First-principles data

At the r²SCAN level, orthorhombic BiSr2LiS4 (Imma) shows an energy of formation of -1.60 eV/atom.

At the MACE-MPA-0 (machine-learned potential) level, rhombohedral GaIn4P3Sb2 (R3m) (under 2 GPa) (remark: without LO-TO splitting) shows a top optical phonon of 325 cm-1.

At the HSE06 level, monoclinic WNb2ZrC4 (C2/m) shows an energy of formation of -0.55 eV/atom.

According to r2SCAN+rVV10, a triclinic indium vanadate(01-1) slab (P-1) has a surface energy of 0.66 J/m2.

At the r2SCAN+rVV10 level, AgGaSSe (C2/m) shows a lowest optical phonon at the zone centre (negative if imaginary) of 18.74 cm⁻¹.

According to r2SCAN+rVV10, monoclinic bismuth phosphide (C2/m) has a plasma frequency of 5.62 eV, a rms Fermi velocity of 10.5 ×10⁵ m/s, a resistivity times mean free path of 17.4 ×10⁻¹⁶ Ω m², a lowest plasma frequency of 3.60 eV, a highest plasma frequency of 6.92 eV and a resistivity times mean free path along best axis of 13.2 ×10⁻¹⁶ Ω m².

According to r²SCAN, rhombohedral Ga3Ir4Mg (R-3m) has a reflectance (450 nm) of 45 %, a reflectance (550 nm) of 46 %, a reflectance (633 nm) of 48 % and a reflectance (650 nm) of 48 %.

According to r²SCAN, the (010) surface of Ru7IrO16 (Immm) has a surface energy of 1.32 J/m2.

At the OFR2 level, monoclinic Ba2SiTeSe3 (P21/m) shows a calculated smallest direct gap of 2.031 eV.

At the r2SCAN+rVV10 with HSE06 band edges level, a carbon-for-antimony substitution (C_Sb) in rhombohedral InCdSbTe (R3m) (optimal growth conditions for forming the defect) shows a formation energy with Fermi level at valence band top (charge 0) of 3.35 eV and a formation energy with Fermi level at valence band top (charge -1) of 3.38 eV.

Experiment gives Rb2O (Fm-3m) a volume of 25.52 Å³/atom (diffraction). At the optB86b-vdW level, antifluorite Rb2O (Fm-3m) shows a volume of 25.4 Å³/atom.

According to TM, orthorhombic AlRuZr (Cmcm) has a density of states within about 0.2 eV of the Fermi level of 0.575 states/eV per atom.

At the rev-vdW-DF2 level, hexagonal HfWS4 (P-6m2) shows a density of states within about 0.2 eV of the Fermi level of 0.219 states/eV per atom, a shear modulus (Hill average) of 26.20 GPa, a Young's modulus (Hill average) of 67.13 GPa, an elastic constant C11 of 175.9 GPa, an elastic constant C12 of 68.76 GPa and an elastic constant C13 of 8.78 GPa.

According to HISS, Ge2BiSbSe5 (Cm) has a volume of 27.6 Å³/atom.

According to LDA, trigonal VWS3Se (P3m1) has a net moment of 0.09 μB/atom.

According to r²SCAN, scheelite LuNbO4 (I41/a) has a percent change of axes for 1 percent of volume (a) of 0.27 and a percent change of axes for 1 percent of volume (c) of 0.46.

According to r2SCAN + spin-orbit coupling, hole transport in monoclinic Ca2Sb2O2Se3 (C2/m) (remark: The undoped crystal's own electrons and holes change the coefficient by 10 μV/K or more up to 10¹⁸ per cm³ at 600 K and up to 10¹⁹ at 900 K, and the second set's often at heavier doping and lower temperature too. Those values hang on the gap, and on giving electrons and holes the same relaxation time. r2SCAN usually makes a gap too narrow. HSE06 gives these bands a gap of 0.63 eV) has a Seebeck coefficient at 900 K (doping 1e+18 per cm³) of 30 μV/K, a Seebeck coefficient at 900 K (doping 1e+19 per cm³) of 231 μV/K and a Seebeck coefficient at 900 K (doping 1e+20 per cm³) of 170 μV/K.

According to LDA, GaBiO4 (Cmmm) (+4.5% shear strain between [100] and [001]) (remark: doubtful) has a lowest optical phonon at the zone centre (negative if imaginary) of 19.99 cm⁻¹.

At the r²SCAN level, tetragonal Rh5TiY4 (P4/mmm) shows a wavelength (dip in reflectance) of 450 nm and a reflectance (dip in reflectance) of 39 %.

According to r²SCAN, tetragonal Al5CuMo2 (P4/mmm) has a shear modulus of 111 GPa, a Young's modulus of 270 GPa, a Poisson ratio of 0.21, a density of 5.59 g/cm³, a hydrostatic bulk modulus of 158 GPa and a universal anisotropy index of 0.67.

According to r²SCAN, cubic ZnIrCoV (F-43m) has a net moment of 0.00 μB/atom.

According to r²SCAN, orthorhombic AuInSb2 (Pmm2) (in the unit cell of InGaSb2) (remark: doubtful: the cells may differ in a second way, such as a distortion that only some of them made, so their differences needn't come from the stated change) has a lowest optical phonon at the zone centre (negative if imaginary) of 17.60 cm⁻¹.

According to HSE06 with r2SCAN's spin-orbit shift, GaSe on WTe2 has a calculated lower sheet's gap of 1.139 eV and a calculated upper sheet's gap of 2.983 eV.

At the r2SCAN+rVV10 level, MgHgSe2 (I-42d) shows a mean electron mass of 0.15 m_e.

At the r²SCAN level, monoclinic RuMgO4 (P21/c) shows a shear modulus of 79.7 GPa, a Young's modulus of 203 GPa, a Poisson ratio of 0.28, a density of 4.90 g/cm³, a hydrostatic bulk modulus of 146 GPa and a universal anisotropy index of 2.6.

According to r²SCAN, 119Sn Mössbauer spectroscopy of cubic Sn3MnBa4O12 (Im-3m) has an isomer shift against CaSnO3 or SnO2 (Sn) of 0.06 mm/s, a quadrupole splitting (Sn) of -0.40 mm/s, a field gradient Vzz (Sn) of 4.84 ×10²¹ V/m² and a field gradient's asymmetry (Sn) of 0.00.

According to r²SCAN, hexagonal SrAs2O6 (P63/mcm) has a rms displacement along one axis at 298 K (Sr) of 0.078 Å, a rms displacement along one axis at 298 K (As) of 0.062 Å and a rms displacement along one axis at 298 K (O) of 0.078 Å.

According to HSE06, In5AlP4As2 (P3m1) (+1% biaxial strain in the (11-20) plane) has a calculated smallest direct gap of 0.873 eV, an energy relative to the unstrained cell of 2.172 meV/atom and a mean in-plane stress, positive in tension of 1.345 GPa.

At the r2SCAN with HSE06 band edges level, a lithium interstitial (Li_i) in orthorhombic lithium tantalate (Pnma) shows a transition level above valence band (+1/0) of 4.23 eV and a transition level below conduction band (+1/0) of 0.01 eV.

According to r²SCAN, a wolframite-type gallium tantalate(010) slab (P2/c) has a surface energy of 0.91 J/m2.

At the r²SCAN level, trigonal Al4In2N5P (P3m1) shows a lowest optical phonon at the zone centre (negative if imaginary) of 51.03 cm⁻¹.

At the LDA level, cubic SnAg7 (Fm-3m) (under biaxial strain of +1.5% in the (111) plane) shows a volume of 17.0 Å³/atom.